Task: estimate the r²SCAN result for monoclinic ZnGeAsP (space group Cc) (at 600 K).
Answer: phononic part of the thermal conductivity 10 W/(m·K), lattice thermal conductivity κ<sub>pure</sub> of isotopically pure material 10 W/(m·K), phonon thermal conductivity κ<sub>ph</sub> in grains of size 100 nm 5.0 W/(m·K), lattice thermal diffusivity 5.3 mm²/s, constant-volume heat capacity 1.91 MJ/(m³ K) and heat-capacity-weighted anharmonic phonon linewidth as a percentage of frequency 1.7

Q: What does HISS+SOC give for tetragonal Hf<sub>4</sub>CoGa (space group P4/mcc)?
A: The density of states within about 0.4 eV of the Fermi energy is 0.816 states/eV per atom.

Task: estimate the r²SCAN result for CsAsF6 (space group R-3).
Answer: V<sub>zz</sub>(Cs) 1.67 ×10²¹ V/m², electric field gradient asymmetry η at the cesium nucleus 0.00, magnitude of the Cs quadrupole coupling constant 0.138 MHz, highest nuclear quadrupole resonance frequency of cesium 0.030 MHz, V<sub>zz</sub>(As) -0.28 ×10²¹ V/m² and electric field gradient asymmetry η at the arsenic nucleus 0.00

Q: What does r²SCAN give for CaCuAgGe2 (space group I-4m2)?
A: The color coordinate L* is 69, the CIELAB a* (+ red, − green) is -1, the CIELAB b* is -4 and the chroma in the CIE L*a*b* colour space is 4.

Task: estimate the a dielectric-dependent hybrid + spin-orbit coupling result for a LaAl<sub>0.25</sub>Lu<sub>0.75</sub>O<sub>3</sub>/LaGa<sub>0.5</sub>Sc<sub>0.5</sub>O<sub>3</sub> heterostructure, pseudomorphic on LaGa<sub>0.5</sub>Sc<sub>0.5</sub>O<sub>3</sub>(001) (remark: this method failed a lab check: barrier for electrons).
Answer: conduction band offset E<sub>c</sub>(second layer) − E<sub>c</sub>(first layer) -0.357 eV

Q: What does r2SCAN+U give for triclinic Mo<sub>2</sub>O<sub>2</sub>(PO<sub>4</sub>)(P<sub>2</sub>O<sub>7</sub>) (space group P-1)?
A: The E<sub>f</sub> is -2.21 eV per atom.

Q: What does r²SCAN give for CdTe (110) with a RhGe overlayer?
A: The energy per unit interface area is 1.02 J/m².

Task: estimate the Boltzmann equation in PET-OMat, on a structure that the potential relaxed and DFT didn't result for Mg4VO5 (space group R-3m) (temperature: 300) (remark: without scattering by spins).
Answer: directionally averaged lattice contribution to the thermal conductivity at 300 K (MLFF + BTE) 20.38 W/(m·K), largest principal value of the lattice thermal conductivity tensor at 300 K (machine learning interatomic potential, phonon BTE) 22.75 W/(m·K), smallest eigenvalue of κ<sub>lat</sub> (ML potential, phonon BTE, T = 300 K) 15.64 W/(m·K), ratio of maximum to minimum directional lattice thermal conductivity at 300 K from the Boltzmann transport equation with a machine learning interatomic potential 1.45, κ<sub>L</sub>,avg (300 K, isotopically pure, BTE, MLIP) 21.67 W/(m·K) and 300 K lattice thermal conductivity (LTC) along a from the Peierls–Boltzmann equation using a machine-learned potential 22.75 W/(m·K)

Task: estimate the GGA-PBEsol result for hexagonal Nb<sub>3</sub>CoAl<sub>3</sub>Ge<sub>2</sub> (space group P-62m).
Answer: cell volume per atom 14.9 Å³/atom

Q: What does r²SCAN give for trigonal SrY<sub>3</sub>Al<sub>8</sub> (space group P3m1)?
A: The average net Bader charge per Sr atom is 1.14 e, the average net Bader charge per Y atom is 1.41 e and the average net Bader charge per Al atom is -0.67 e.

Task: estimate the r²SCAN result for rhombohedral EuIr<sub>3</sub>Ge<sub>7</sub> (space group R-3c).
Answer: E<sub>f</sub> -0.45 eV per atom

Task: estimate the r2SCAN+U result for tetragonal Cs<sub>2</sub>UOI<sub>5</sub> (space group I4mm).
Answer: magnitude of the O quadrupole coupling constant 0.271 MHz and highest nuclear quadrupole resonance frequency of oxygen 0.081 MHz

Task: estimate the HSE12s result for Co2LiSn (space group Fm-3m) (remark: doubtful: a missing or small moment may come from starting with too little spin, or none).
Answer: bulk modulus K 140 GPa

Q: What does r²SCAN give for monoclinic Gd<sub>5</sub>C<sub>6</sub>Cl<sub>3</sub> (space group C2/m)?
A: The magnetic polarization J is 0.005 T and the P(E<sub>F</sub>) is -1 %.

Q: What does GGA-PBEsol give for RuNi2Al3 (space group P-3m1)?
A: The lowest zone-center optical phonon frequency (negative if imaginary) is 156.1 cm^-1.

Experiment gives KCu4S3 (P4/mmm) a resistivity of 120 μΩ cm (single crystal, in the basal plane, 295 K, dc four-probe) and a resistivity of 244 μΩ cm (polycrystal, 298 K, conductivity, pressed pellet).
Task: estimate the r²SCAN result for tetragonal KCu<sub>4</sub>S<sub>3</sub> (space group P4/mmm).
Answer: ρ (I ∥ a) at 300 K 57 μΩ·cm and electrical resistivity along the c axis at 300 K 310 μΩ·cm

Q: What does r²SCAN give for Ca2MnRh3 (space group R-3m)?
A: The shear modulus μ is 45.4 GPa, the E is 120 GPa, the Poisson coefficient is 0.32, the calculated density is 6.87 g/cm^3, the B is 109 GPa and the universal anisotropy factor A<sub>U</sub> is 0.51.

Task: estimate the r²SCAN result for hexagonal MgAu<sub>2</sub>Ga<sub>2</sub> (space group P6<sub>3</sub>/mmc).
Answer: ρλ product along the least favorable axis 10.7 ×10⁻¹⁶ Ω m²

Task: estimate the HSE result for Mg30CoFeO32 (space group P4/mmm).
Answer: max abs(m) in Fe atomic spheres 3.46 μB and max abs(m) in Co atomic spheres 2.59 μB

Q: What does r²SCAN give for Ag15InSn4 (space group P4/mmm)?
A: The ⟨ε<sub>2</sub>^inter⟩ (800–2500 nm) is 29.

Q: What does r2SCAN with HSE06 band edges give for Si (110) with a Zr<sub>2</sub>Si overlayer, with segregated Pt (remark: this method failed its lab check)?
A: The n-SBH is 0.45 eV and the p-SBH is 0.67 eV.

Q: What does r²SCAN give for tetragonal HfTi<sub>4</sub>Cu (space group P4/mmm)?
A: The real part of the dielectric function at 633 nm is -6.2 and the imaginary part of the dielectric constant at a wavelength of 633 nm is 21.

Q: What does r²SCAN give for cubic TiFeRuSi (space group F-43m)?
A: The Fröhlich α (electrons) is 0.236, the electron-polaron binding energy E<sub>b</sub> is 12 meV, the electron polaron mass is 0.57 m0, the Fröhlich coupling constant α for holes is 0.190, the hole polaron binding energy is 9.6 meV and the polaron-renormalised hole mass is 0.39 m0.

Task: estimate the r²SCAN result for monoclinic CsTb(CO<sub>3</sub>)<sub>2</sub> (space group C2/c).
Answer: C–O nearest-neighbor distance 1.27 Å, Tb–O nearest-neighbor distance 2.33 Å and Cs–O nearest-neighbor distance 2.98 Å